First-principles data

Cs2KCu3P2 [R-3m, rhombohedral] / HSE06 / calculated band gap 2.11 eV
Sr2CoRhO6 [C2/m, monoclinic] / HSE06 / calculated band gap 0.00 eV
V2Cr4Ge3C3 [C2/c, monoclinic] / r²SCAN / calculated band gap 0.00 eV
NiAuPb2 [P-3m1], -1.2% biaxial strain in the (10-10) plane / HSE06 / calculated band gap 0.00 eV
SrLaCuS3 [Pnma, orthorhombic] / HSE06 / calculated band gap 1.97 eV [experiment: SrLaCuS3 (alloy, Pnma): band gap = 1.86 eV (diffuse reflectance)]
CmP3O9·3H2O [P-6, hexagonal] / HSE06 / calculated band gap 7.06 eV
Co5Pd [P-3m1, trigonal] / LAK / calculated band gap 0.00 eV
Sr(OH)Cl·2H2O [P4/nmm, tetragonal] / HSE06 / calculated band gap 6.84 eV
Sn3S2Se [Immm, orthorhombic], using the Pb3S2Se cell parameters / MS1 / calculated band gap 0.00 eV
LaPr2NdN4 [P2/m, monoclinic] / HSE06 (remark: 4f levels left out) / calculated band gap 0.62 eV
Ga2Al2B3As7 [I-4m2] / r2SCAN0+SOC / calculated band gap 2.06 eV
Hf2CuAg [P4mm, tetragonal] / r²SCAN / calculated band gap 0.00 eV
C5H8N4O3 [P2_1, monoclinic] / HSE06 / calculated band gap 3.47 eV
Nowotny–Juza LiZnN / PBE0 / calculated band gap 2.55 eV [experiment: band gap = 1.91 eV (at an unstated temperature)]
MgMnSe2 [P-4m2, tetragonal] / GW (G₀W₀@r2SCAN) / calculated band gap 3.88 eV
BaAg4Sb2 [R-3m, rhombohedral] / LDA+U+SOC / calculated band gap 0.00 eV